Simulation summary

Calculations on rhombohedral ScPd4Zn3 (space group R-3m) with DFT-r2SCAN yield a width of the hyperbolic region of 0.00 eV and a ⟨ε_2^inter⟩ (800–2500 nm) of 20.

With DFT-r2SCAN, we obtain for cubic IrAgCuAl (space group F-43m) a lowest q = 0 optical phonon frequency ν_opt (minus sign if imaginary) of 133.3 cm⁻¹.

With EAM (force field), we obtain for orthorhombic Ni4CuAgAl2 (space group Cmmm) (remark: doubtful: it relaxed to a cell whose proportions differ from the given one's by over 8%) a volume of 13.6 Å³/atom.

With a hybrid's calculation of manganese's light (HSE06 ΔSCF on r2SCAN+U's structure, scaled to measurement), we obtain for perovskite CaSnO3 a Mn²⁺ photoluminescence (PL) energy of 2.044 eV.

With Meep, on r2SCAN, we obtain for tetragonal Ba2SrOs3Ir3B6 (space group I-4m2) (gap: HSE06, wavelength: 248, period: 100, width: 27, height: 150) a polarization extinction ratio (PER) of the wire grid at 248 nm of 45.5 dB and an optical transmission through the wire-grid polarizer (WGP) at 248 nm of 50 %.

With r2SCAN with HSE06 band edges, we obtain for N_{W} in hexagonal ZnWN2 (space group P63/mmc) (in equilibrium with the phases into which the crystal would decompose) a charge-state 0 formation energy (E_F at the VB maximum) of 7.91 eV, a charge-state -1 formation energy (E_F at the VB maximum) of 7.92 eV, a charge-state -2 formation energy (E_F at the VB maximum) of 8.02 eV and a charge-state -3 formation energy (E_F at the VB maximum) of 8.47 eV.

With DFT-r2SCAN, we obtain for orthorhombic IrCuZn4 (space group Cmcm) a density of states at the Fermi level of 0.22 per eV per atom.

With DFT-HSE06, we obtain for Si_{Ga} (5-fold site) in hexagonal CaPt4Ga6 (space group P-6m2) (1 in 18) a substitutional energy of 0.05 eV.

Calculations on Ge_{La}–F_{O} in hexagonal La2O3 with DFT-HSE06 (remark: the host may rearrange around F_O–Ge_La(-2)) yield an association energy (> 0 is attractive) for F_{O}^+ + Ge_{La}^3- → (F_{O}–Ge_{La})^2- of 0.58 eV.

With DFT-PBEsol, we obtain for CsKCa2P2 (space group P4mm) a volume of 32.2 Å³/atom.

With DFT-r2SCAN, we obtain for orthorhombic In4GaSn5 (space group Cmmm) an unscreened Drude plasma energy of 9.04 eV, a smallest principal value of unscreened ħω_p of 7.91 eV, a lowest-energy plasmon of 12.30 eV, a plasmonic quality factor −ε_1/ε_2 at 633 nm of 1.6, a solar-weighted absorptance of an optically thick sample of 12 % and a visible light transmittance of a 10 nm film of 11 %.

With DFT-PBEsol, we obtain for cubic HfAuCuIn (space group F-43m) (on the lattice of HfPdCuIn) a bulk modulus B_0 of 182 GPa.

With DFT-r2SCAN, we obtain for tetragonal Fe2Co4Ge2C (space group I4/mmm) a number of electrons in occupied 4p states per Ge atom of 3.1, a DOS-weighted average of E − E_F over occupied Ge 4p states of -4.87 eV, a number of electrons in occupied 2p states per C atom of 3.5 and a DOS-weighted average of E − E_F over occupied C 2p states of -5.89 eV.

Calculations on MnIr2Zn (space group P4/mmm) with DFT (LDA) (remark: not the ground state; doubtful) yield a magnetic moment of 0.00 μB per atom.

With r2SCAN+rVV10, we obtain for a cubic BeS(100)/cubic BAs(100) junction, coincidence cell 3 (remark: this method missed its lab check) a valence band offset ΔE_v (positive if lower in BAs) of -1.60 eV and a conduction band offset ΔE_c (positive if lower in BAs) of 0.66 eV.

Calculations on rhombohedral InTe (space group R3m) with r2SCAN+rVV10 yield a number of electrons in occupied 5s states per In atom of 1.2, an In 5s-band center vs. VBM (occupied states) of -5.99 eV, a number of electrons in occupied 5p states per In atom of 1.8, a number of electrons in occupied 5s states per Te atom of 1.7, a Te 5s-band center vs. VBM (occupied states) of -11.33 eV and a number of electrons in occupied 5p states per Te atom of 4.3.

Calculations on NiAs-type MgTe (space group P63/mmc) (+2% uniaxial strain along [11-20]) with PET-OMAD-S (machine-learned potential) yield a strain energy of 2.021 meV atom⁻¹ and a tension-positive uniaxial stress of 1.240 GPa.

Calculations on a sheet of monoclinic AsP5 (space group Cm) (3 layers) with HSE06+D3 (remark: doubtful) yield a CBM depth below vacuum of 4.25 eV.

Calculations on tetragonal La2Ir2Pt2P3 (space group I-4m2) with DFT-r2SCAN yield a L* value of 70, a colour parameter a* of 2, a CIELAB b* of -4 and a metric chroma C*_ab of 4.

With GAM, we obtain for neutral V_{Si} (site 1 of 3) in orthorhombic NbTi5Si6 (space group Immm) (24-atom cell, from the pure elements) (remark: doubtful: it includes the strain energy of another functional's geometry) a ΔE_f of 4.26 eV.

With r2SCAN+U+rVV10, we obtain for trigonal CsAgMnCl6 (space group P312) an average Bader volume of Cs of 39.0 Å³, an average Bader volume of Ag of 15.3 Å³, an average Bader volume of Mn of 10.4 Å³ and an average Bader volume of Cl of 31.4 Å³.

With DFT-r2SCAN, we obtain for BaPdV2O8 (space group P-3) a specific heat c_v at 298 K of 0.462 J/g·K.

With r2SCAN+SOC, we obtain for Cu3AsO4 (space group I-42m) (remark: The undoped crystal's own electrons and holes change the coefficient by 10 μV/K or more up to 10²¹ per cm³ at 300 K, up to 10²¹ at 600 K and up to 10²¹ at 900 K, and the second set's often at heavier doping and lower temperature too. Those values, of which some even have their sign reversed, hang on the overlap, and on giving electrons and holes the same relaxation time. r2SCAN can close a real gap. HSE06 gives these bands a gap of 0.39 eV) a 300 K thermoelectric power (TEP) without doping of -17 μV/K, a 600 K thermoelectric power (TEP) without doping of -49 μV/K and a 900 K thermoelectric power (TEP) without doping of -66 μV/K.

With r2SCAN+U, we obtain for tetragonal RhNpO4 (space group I41md) an E_form of -2.24 eV atom⁻¹.